DFT results

1. PdV2Br6 in P-31m: r²SCAN+U+rVV10 formation energy -0.93 eV atom⁻¹
2. BiSbTeS2 in R-3m: r²SCAN+rVV10 theoretical energy gap 0.93 eV
3. Pt2P in I4/mmm: DFT-PBE formation energy -0.27 eV atom⁻¹
4. CaO (burnt lime): DFT-PBEsol maximum zone-centre vibrational frequency of the computational cell 385.8 cm^-1
5. UZr3C4 in I4/mmm: DFT (r2SCAN) intrinsic resistivity at 300 K 19.1 uOhm cm
6. Mg2Si (dimagnesium silicide) in Fm-3m: PBE0 theoretical energy gap 1.18 eV [experiment: band gap 0.77 eV (extrapolated to 0 K)]
7. In4P2SbAs in P-4m2, 1 + 1 superlattice: PET-OMat-S (machine-learned potential) V/N 29.6 Å³ per atom
8. RhPt2 in P-3m1, Au substituting for Rh, under +1.5% of biaxial strain in the (0001) plane ({111} on the underlying cubic axes), 1 in 9: DFT-PBE energy of substitution 0.45 eV